{"formula": "RbOs2P2", "sg": "I4/mmm, tetragonal", "xc": "r2SCAN+rVV10", "volume [A^3/atom]": 20.9}
{"formula": "Na3SbS4", "sg": "Pban", "expt.": "Na3SbS4 (P-421c): volume = 23.39 Å³/atom (diffraction)", "xc": "r2SCAN", "volume [A^3/atom]": 26.0}
{"formula": "KSrCoH6", "sg": "F-43m", "xc": "PBE", "volume [A^3/atom]": 13.6}
{"formula": "CsGeF5", "sg": "P6_3/m, hexagonal", "xc": "PBE", "volume [A^3/atom]": 21.6}
{"formula": "TiZnSi", "sg": "P4/nmm, tetragonal", "xc": "r2SCAN", "volume [A^3/atom]": 14.5}
{"formula": "AlBN2", "sg": "P3m1, trigonal", "case": "+2.4% (10-10) biaxial strain", "xc": "PBEsol", "volume [A^3/atom]": 8.5}
{"formula": "Ag7V2O2Cl9", "sg": "Immm", "xc": "r2SCAN+U+rVV10", "volume [A^3/atom]": 19.4}
{"formula": "Re2CoNiSi2", "sg": "Cmcm, orthorhombic", "xc": "r2SCAN", "volume [A^3/atom]": 11.7}
{"formula": "YNi", "sg": "Cmcm, orthorhombic", "expt.": "YNi (Pnma): volume = 20.34 Å³/atom (diffraction)", "xc": "r2SCAN", "volume [A^3/atom]": 20.1}
{"formula": "boron nitride", "sg": "F-43m, cubic", "case": "at 6 GPa", "expt.": "BN (F-43m) at ambient pressure: volume = 5.91 Å³/atom (diffraction)", "xc": "PBE+D3", "volume [A^3/atom]": 5.8}
{"formula": "CsAgH2", "sg": "Fd-3m, cubic", "xc": "r2SCAN", "volume [A^3/atom]": 19.6}
{"formula": "KNa3Br4", "sg": "Pm-3m", "xc": "PBEsol", "volume [A^3/atom]": 28.7}